We ran HSE06+D3 on hexagonal N (P63/mmc, hexagonal) (at 1 GPa) and found that its computed lowest direct bandgap is 8.974 eV and its median ħω of optical transitions is 13.85 eV. When N2 (Pa-3) is measured, the optical gap is 8.5 eV (film, 6 K, VUV absorption).
When tetragonal Cd5 O1 S4 (I-4m2, tetragonal) is calculated with DFT-LDA, the computed lowest direct bandgap is 0.520 eV.
We ran HSE06 hybrid DFT on Sn2ZrF8 (C2/m) and found that its computed lowest direct bandgap is 5.081 eV.
When B1 MgSe (+4.5% biaxial strain in the (110) plane, other dimensions held) is calculated with DFT (PBEsol), the computed lowest direct bandgap is 1.760 eV. Experiment gives unstrained MgSe (zinc blende, F-43m) a band gap of 4.05 eV (300 K).